Calculated properties

[r2SCAN meta-GGA] Ba4Cu3SnO9 in Pm-3n: G-modulus = 58.5 GPa, Young's modulus (Y) = 152 GPa, ν = 0.29, density ρ = 6.56 g/cm^3, bulk modulus (K) = 123 GPa, universal elastic anisotropy (AU) = 0.03
[HSE06 hybrid DFT] Mo2Cr3Fe in R-3m: calculated band gap = 0.00 eV
[r2SCAN+rVV10 with HSE06 band edges] phosphorene on Mo0.5W0.5Se2 (remark: this method failed a lab check: barrier for holes): valence-band offset (bottom layer minus the top layer) = -0.077 eV
[r2SCAN meta-GGA] AlBN2 in P2_1: E_form = -1.43 eV atom⁻¹
[r2SCAN+rVV10] La3PS2 in Immm: stiffness coefficient c11 = 143 GPa, stiffness coefficient c12 = 25.9 GPa, stiffness coefficient c13 = 82.1 GPa, stiffness coefficient c22 = 203 GPa, stiffness coefficient c23 = 25.9 GPa, stiffness coefficient c33 = 140 GPa
[r2SCAN+rVV10 and r2SCAN] Ba2SiTe2S2 in P2_1/m: Fröhlich polaron constant α of conduction electrons = 1.95, polaron binding energy E_pol (electron) = 40 meV, polaronic electron mass = 0.89 m_e, Fröhlich polaron coupling constant for holes = 1.98, hole polaron binding energy = 42 meV, m_pol (holes) = 0.99 m_e
[r2SCAN+rVV10] Pt2CrSe6 in C2/m, evaluated at temperature T = 300 K: median heat-carrier speed in the least thermally conductive direction = 0.89 km/s, median heat-carrier lifetime in the least thermally conductive direction = 35 ps
[r2SCAN meta-GGA] AgAlTe2 in Cm: density ρ = 5.184 g/cm^3, mean nearest-neighbor separation = 2.629 Å
[r2SCAN meta-GGA] Mn2Ga3 in P4/m, (100) slab: workfunction = 4.65 eV
[r2SCAN meta-GGA] TiIr/ZnO(10-10) stack: interfacial energy σ = -4.25 J m-2
[r2SCAN meta-GGA] SnP3/GaN(0001) stack: interfacial energy σ = 1.08 J m-2
[r2SCAN+U] Sr3CaMnO6 in R-3c: mean Bader atomic volume of strontium = 16.3 Å3, mean Bader atomic volume of calcium = 11.8 Å3, mean Bader atomic volume of manganese = 6.8 Å3, mean Bader atomic volume of oxygen = 14.1 Å3
[r2SCAN+rVV10] ordered Mg0.5Zn0.5Se in R3m: phonon contribution to the Helmholtz free energy (T = 50 K) = 32 meV per atom, phonon contribution to the Helmholtz free energy (T = 100 K) = 27 meV per atom, phonon contribution to the Helmholtz free energy (T = 200 K) = 7 meV per atom, phonon contribution to the Helmholtz free energy (T = 298 K) = -23 meV per atom, phonon contribution to the Helmholtz free energy (T = 600 K) = -159 meV per atom, phonon contribution to the Helmholtz free energy (T = 1000 K) = -399 meV per atom
[MS2] α-Zr in P6_3/mmc: elastic stiffness constant C33 = 175 GPa, elastic stiffness constant C44 = 34.9 GPa, elastic stiffness constant C66 = 48.5 GPa [experiment: C33 = 164.9 GPa (hexagonal, single crystal, 298 K), C44 = 32 GPa (single crystal, ultrasonic), C66 = 35.3 GPa (α, single crystal, 298 K)]
[r2SCAN meta-GGA] CsC2N7O6 in P-1: stiffness coefficient c24 = 0.1 GPa, stiffness coefficient c25 = -0.4 GPa, stiffness coefficient c26 = 0.5 GPa, stiffness coefficient c34 = -0.5 GPa, stiffness coefficient c35 = -0.1 GPa, stiffness coefficient c36 = -0.9 GPa
[r2SCAN+U] CaFeV(P2O7)2 in P1: energy offset ΔE to the next same-spin valence band = 1.92 eV, depth of the opposite-spin valence-band top below the VBM = 0.80 eV
[r2SCAN meta-GGA] Ba2CuZnSb2F14 in C2/c: first-neighbor distance r(Cu–F) = 1.87 Å, first-neighbor distance r(Zn–F) = 1.90 Å, first-neighbor distance r(Sb–F) = 2.02 Å, first-neighbor distance r(Ba–F) = 2.55 Å
[r2SCAN+U] Zn2WMoO6 in P21/c: zz component of the Mo electric-field-gradient tensor in its principal axis system = 6.11 ×10²¹ V/m², EFG asymmetry parameter η at the Mo site = 0.28, size of the Mo NMR quadrupolar coupling CQ = 3.25 MHz, highest ν_NQR(Mo) = 0.961 MHz
[r2SCAN+rVV10] La5BiTe4 in I4/mmm: real part of the dielectric function at 633 nm = 2.9, imaginary relative permittivity (2nk) at 633 nm = 5.1
[r2SCAN-L] Ta3Ir3Cu4 in P3m1: density of electronic states g(E) within roughly 0.2 eV on either side of the Fermi level = 0.922 states/eV per atom
[r2SCAN meta-GGA] L12 YAl3 in Pm-3m: real part of the dielectric function at 633 nm = 7.6, imaginary relative permittivity (2nk) at 633 nm = 35
[r2SCAN+rVV10] K3BiP2S8 in P2_12_12_1: electron effective mass m* = 1.60 m_e
[HSE06+D3] Cs2CuNbSe4 in Fddd: calculated smallest direct gap = 2.95 eV
[r2SCAN meta-GGA] Au7ZnIn2Sb2 in I4/mmm: zz component of the Zn electric-field-gradient tensor in its principal axis system = 1.16 ×10²¹ V/m², EFG asymmetry parameter η at the Zn site = 0.00, size of the Zn NMR quadrupolar coupling CQ = 3.42 MHz, highest ν_NQR(Zn) = 1.03 MHz, zz component of the In electric-field-gradient tensor in its principal axis system = -21.5 ×10²¹ V/m², EFG asymmetry parameter η at the In site = 0.00
[r2SCAN meta-GGA] Li3WO4 in P2/c: E_form = -2.26 eV atom⁻¹
[WC] WS2, ultrathin sheet, under an in-plane biaxial strain of +1% (remark: without LO-TO splitting): ω_max(Γ) = 429 cm-1
[r2SCAN meta-GGA] NiAl6Si2 in P-62m: density of states at the Fermi level = 0.33 per eV per atom
[DFT (PBEsol)] GaAl2BP4 in Amm2: lowest zone-center optical phonon frequency (negative if imaginary) = 77.87 cm-1, direction-averaged lattice contribution to the thermal conductivity at 300 K = 31.19 W m⁻¹ K⁻¹, orientation-averaged phonon thermal conductivity at 300 K for isotopically pure material = 32.06 W m⁻¹ K⁻¹
[r2SCAN meta-GGA] Ni4CuZn in Cmmm: maximum sphere-projected spin moment = 0.60 μ_B
[r2SCAN meta-GGA] La2O2(O2) in Immm: E(VB) − E(VB−1) = 0.44 eV
[PBE0-1/3] RbCu3O2 in P-3m1: calculated direct band gap = 4.243 eV
[r2SCAN meta-GGA] Ba2PdIn4Ga3 in P-4m2: reflectance at 450 nm = 59 %, reflectance at 550 nm = 60 %, reflectance at 633 nm = 62 %, reflectance at 650 nm = 62 %